According to r2SCAN+D4, 2H-TaTe2 (space group P63/mmc) has a largest site-resolved magnetic moment of 0.46 Bohr magnetons, a μ_0M_s of 0.00 T and a magnetic energy difference ΔE = E_other − EFM (lowest-energy other order) of -15 meV per magnetic atom. According to r2SCAN+U, LaCoInO5 (lanthanum cobalt indium oxide) (space group R-3) (remark: the magnetic order is undecided) has a largest site-resolved magnetic moment of 1.15 Bohr magnetons. At the DFT-r2SCAN level, CoRu3 (space group P-6m2) shows a largest site-resolved magnetic moment of 1.82 Bohr magnetons, a μ_0M_s of 0.37 T, a spin polarization ratio at the Fermi energy (absolute value) of 15 % and a magnetic energy difference ΔE = E_other − EFM (lowest-energy other order) of 22 meV per magnetic atom. At the DFT-r2SCAN level, LiMgCo3Sn3 (space group P-3m1) shows a largest site-resolved magnetic moment of 1.44 Bohr magnetons, a μ_0M_s of 0.00 T, a spin polarization ratio at the Fermi energy (absolute value) of 0.00 % and a magnetic energy difference ΔE = E_other − EFM (lowest-energy other order) of -8.9 meV per magnetic atom. According to DFT-r2SCAN, NiSc6S6 (nickel scandium sulfide) (space group R-3) (remark: the magnetic order is undecided) has a largest site-resolved magnetic moment of 0.15 Bohr magnetons, a μ_0M_s of 0.09 T and a spin polarization ratio at the Fermi energy (absolute value) of 84 %. At the DFT-r2SCAN level, CoSnF6 (cobalt tin fluoride) (space group R-3) shows a largest site-resolved magnetic moment of 2.63 Bohr magnetons, a μ_0M_s of 0.00 T and a magnetic energy difference ΔE = E_other − EFM (lowest-energy other order) of -2 meV per magnetic atom. According to r2SCAN+U+rVV10, Cs2MnCl5 (cesium manganese chloride) (space group P4/mmm) has a largest site-resolved magnetic moment of 3.77 Bohr magnetons, a μ_0M_s of 0.00 T and a magnetic energy difference ΔE = E_other − EFM (lowest-energy other order) of -47 meV per magnetic atom. At the DFT-HSE06 level, V3O5 (space group P2/c) shows a largest site-resolved magnetic moment of 1.53 Bohr magnetons, a μ_0M_s of 0.43 T and a magnetic energy difference ΔE = E_other − EFM (lowest-energy other order) of -3 meV per magnetic atom. Experiment gives it an ordered moment of 0.67 μB (for V, 1.5 K, neutron powder diffraction). At the r2SCAN+rVV10 level, IrWO5 (space group Pnna) (remark: the magnetic order is undecided) shows a largest site-resolved magnetic moment of 0.42 Bohr magnetons, a μ_0M_s of 0.15 T, a spin polarization ratio at the Fermi energy (absolute value) of 70 % and a magnetic energy difference ΔE = E_other − EFM (lowest-energy other order) of 0.0 meV per magnetic atom. At the DFT-r2SCAN level, MnFeB2 (manganese iron boride) (space group Amm2) shows a largest site-resolved magnetic moment of 2.48 Bohr magnetons, a μ_0M_s of 1.55 T, a spin polarization ratio at the Fermi energy (absolute value) of 18 % and a magnetic energy difference ΔE = E_other − EFM (lowest-energy other order) of 44 meV per magnetic atom. In the lab, MnFeB2 (alloy, Pnma) shows a saturation moment per atom of 0.6816 μB (magnetometry). According to r2SCAN+rVV10, Cs2NiTe2 (cesium nickel telluride) (space group C2) has a largest site-resolved magnetic moment of 1.22 Bohr magnetons and a μ_0M_s of 0.00 T. According to DFT-r2SCAN, Ba2Ni3N2 (barium nickel nitride) (space group Aea2) (remark: the magnetic order is undecided) has a largest site-resolved magnetic moment of 0.38 Bohr magnetons, a μ_0M_s of 0.10 T, a spin polarization ratio at the Fermi energy (absolute value) of 5 % and a magnetic energy difference ΔE = E_other − EFM (lowest-energy other order) of 0.0 meV per magnetic atom.